DFT results

Bi2In4O9 in Pbam | HSE06 | calculated VBM–CBM gap: 3.63 eV
orthorhombic KNbO<sub>3</sub>, (010) biaxial strain, ε = +1.6% | WC | calculated VBM–CBM gap: 2.07 eV
triclinic C<sub>10</sub>H<sub>20</sub>CuN<sub>2</sub>O<sub>4</sub> in P1, triclinic | HSE06 | calculated VBM–CBM gap: 4.09 eV
tetragonal K<sub>5</sub>NpO<sub>4</sub>(O<sub>2</sub>)<sub>2</sub> in I-4, tetragonal | HSE06 | calculated VBM–CBM gap: 2.76 eV
RhPd3 in I4/mmm, (100) surface, 7.7 Å film | HSE12s | calculated VBM–CBM gap: 0.00 eV
tetragonal CsNdNb<sub>2</sub>O<sub>7</sub> in P4/mmm, tetragonal | r²SCAN (remark: 4f levels left out) | calculated VBM–CBM gap: 1.90 eV [expt.: CsNdNb2O7 (phase not stated): band gap = 3.64 eV (powder)]
monoclinic CaHCl<sub>2</sub> in C2/m, monoclinic | HSE06 | calculated VBM–CBM gap: 7.14 eV
orthorhombic Ag<sub>2</sub>ZnIn in Pmmn, orthorhombic | HSE06 | calculated VBM–CBM gap: 0.00 eV
monoclinic Ta<sub>12</sub>WO<sub>33</sub> in C2, monoclinic | HSE06 | calculated VBM–CBM gap: 3.75 eV
C24H14 in P21/c | HSE06 | calculated VBM–CBM gap: 1.29 eV
scheelite-type BaWO4 in I41/a | HSE06 | calculated VBM–CBM gap: 6.35 eV
tetragonal Pd<sub>9</sub>AlSn<sub>2</sub> in P4/mmm, tetragonal | r²SCAN | calculated VBM–CBM gap: 0.00 eV
tetragonal MoPt<sub>5</sub>Cu<sub>4</sub> (101) surface in P4/mmm, tetragonal, 8.2 Å thick film | r²SCAN | calculated VBM–CBM gap: 0.00 eV
tetragonal ZrNi<sub>2</sub>In<sub>5</sub> in I4/mmm, tetragonal | SOGGA | calculated VBM–CBM gap: 0.00 eV
tetragonal Ta<sub>5</sub>CoSi<sub>2</sub> in P-4m2, tetragonal | HSE06 | calculated VBM–CBM gap: 0.00 eV
tetragonal TiPt<sub>9</sub>In<sub>2</sub> in P4/mmm, tetragonal | r²SCAN | calculated VBM–CBM gap: 0.00 eV
Bi2AlS4Br in C2/m | HSE06 | calculated VBM–CBM gap: 2.52 eV
tetragonal Cs<sub>2</sub>VI<sub>2</sub>Br<sub>4</sub> in I4/mmm, tetragonal | HSE06 | calculated VBM–CBM gap: 1.11 eV
cubic CaLaAuCu in F-43m, cubic | HSE12 | calculated VBM–CBM gap: 0.00 eV
trigonal GaAl<sub>5</sub>P<sub>5</sub>As in P3m1, trigonal, (0001) biaxial strain, ε = -3.6% | HSE06 | calculated VBM–CBM gap: 1.44 eV
tetragonal HfSnSi<sub>2</sub>O<sub>8</sub> in I-4m2, tetragonal | HSE06 | calculated VBM–CBM gap: 4.65 eV
hexagonal K<sub>3</sub>LuGe<sub>2</sub>O<sub>7</sub> in P6<sub>3</sub>/mmc, hexagonal | r²SCAN | calculated VBM–CBM gap: 3.81 eV
monoclinic Al<sub>3</sub>Cu<sub>7</sub> in Cm, monoclinic, fixed Ni<sub>3</sub>Cu<sub>7</sub> cell | HSE06 | calculated VBM–CBM gap: 0.00 eV
triclinic Mg<sub>4</sub>MnV<sub>3</sub>(PO<sub>4</sub>)<sub>4</sub>(OH)F<sub>3</sub> in P1, triclinic | r2SCAN+U | calculated VBM–CBM gap: 2.21 eV
hexagonal InHf<sub>4</sub>N<sub>3</sub> in P6<sub>3</sub>/mmc, hexagonal | HSE06 | calculated VBM–CBM gap: 0.00 eV
CuAl0.375Ga0.625Se2 in I-42d, random alloy | HSE06 | calculated VBM–CBM gap: 1.65 eV
monoclinic Cs<sub>2</sub>Rb<sub>3</sub>KH<sub>6</sub> in C2/m, monoclinic | HSE06 | calculated VBM–CBM gap: 3.59 eV
Rb2VSe5 in C2 | HSE06 | calculated VBM–CBM gap: 1.38 eV
monoclinic CuScS<sub>2</sub> in C2/m, monoclinic | HSE06 | calculated VBM–CBM gap: 1.75 eV [expt.: CuScS2 (P3m1): band gap = 2.05 eV (powder, diffuse reflection spectroscopy)]
tetragonal Ti<sub>2</sub>Ag in I4/mmm, tetragonal, -0.5% uniaxial strain parallel to [001] | HSE06 | calculated VBM–CBM gap: 0.00 eV
triclinic Tl<sub>2</sub>PuTe<sub>2</sub>O<sub>8</sub> in P-1, triclinic | r2SCAN+rVV10 | calculated VBM–CBM gap: 1.12 eV
tetragonal TaPb<sub>2</sub>CGe<sub>2</sub> in I-4m2, tetragonal | optB88-vdW | calculated VBM–CBM gap: 0.00 eV